Simulation summary

cubic ZrCaF6 (Fm-3m)
functional: r2SCAN with the gap of HSE06, with independent particles
film's extinction coefficient k at 365 nm: 0.00
film's refractive index n at 365 nm: 1.39

tetragonal Ag8Se (I4/mmm)
functional: r²SCAN
formation energy: 0.00 eV per atom

sphalerite-type CdSe
functional: r²SCAN
mean lattice thermal conductivity at 300 K: 8.814 W/(m K)
mean lattice thermal conductivity at 300 K with a single isotope of each element: 9.134 W/(m K)
measured: CdSe (P63mc): thermal conductivity = 9 W/(m K) (300 K, approximate)

orthorhombic Sc4AsTe3 (010) (Cmmm), terminated by Sc over 2 Te
functional: r²SCAN
work function: 3.25 eV

orthorhombic NO2OsF6 (Cmmm)
functional: r2SCAN+rVV10
energy above hull: 0.0 meV/atom
cohesive energy: 3.93 eV/atom
density: 4.61 g/cm³
formation energy with spin-orbit coupling: -1.487 eV/atom

rhombohedral Pd2Ti2GeSi (R3m), +1.2% biaxial strain in the (0001) plane
functional: r²SCAN
remark: without LO-TO splitting
highest zone-center phonon frequency: 318 cm⁻¹

orthorhombic CuLaBaO3 (Cmcm)
functional: r²SCAN
mean electron effective mass: 1.60 electron masses

Rb2SbSeCl5 (I4mm)
functional: LAK
reflectance at 589 nm: 8.698 %
refractive index at 589 nm: 1.836
extinction coefficient at 589 nm: 0.031
refractive index at 193 nm: 2.387
extinction coefficient at 193 nm: 1.069

tetragonal Al5V2 (P4/mbm)
functional: r²SCAN
field gradient Vzz (V): -3.03 ×10²¹ V/m²
field gradient's asymmetry (V): 0.44
quadrupole coupling size (V): 3.81 MHz
highest NQR line (V): 0.799 MHz

monoclinic SiO2 (C2/m)
functional: HSE06
theoretical least direct gap: 7.59 eV
theoretical band gap with spin-orbit coupling: 7.53 eV
measured: SiO2 (P42/mnm): optical gap = 8.75 eV (single crystal, 290 K, optical absorption threshold); SiO2 (amorphous): band gap = 9.3 eV (photoconductivity)

amorphous ZrO₂-Ta₂O₅-Lu₂O₃ (molar ratio 69.3:26.1:4.6)
functional: r2SCAN+rVV10
remark: a learned potential made the glass
harmonic heat capacity (500 K): 0.419 J/(g K)
harmonic heat capacity (600 K): 0.433 J/(g K)

LaZnAl3 (I-4m2)
functional: r²SCAN
wavelength (dip in reflectance): 720 nm
reflectance (dip in reflectance): 58 %

rutile TiO2 (P42/mnm), Nb on Ti's site
functional: HSE06
remark: sensitive to the host's soft mode
net spin moment (charge +1): 0 μB
net spin moment (charge 0): 1 μB

tetragonal ZnAuY2 (P4/mmm)
functional: r²SCAN
elastic constant (C11): 129 GPa
elastic constant (C12): 48.3 GPa
elastic constant (C13): 62.5 GPa
elastic constant (C33): 119 GPa
elastic constant (C44): 45.5 GPa
elastic constant (C66): 34.8 GPa

trigonal GaFe2 (P-3m1)
functional: r²SCAN
formation energy: -0.12 eV per atom

trigonal SmSrCsCl6 (P-31c)
functional: r2SCAN+rVV10 shifted to the HSE06 gap
refractive index at 589 nm (across c): 1.63
refractive index at 589 nm (along c): 1.62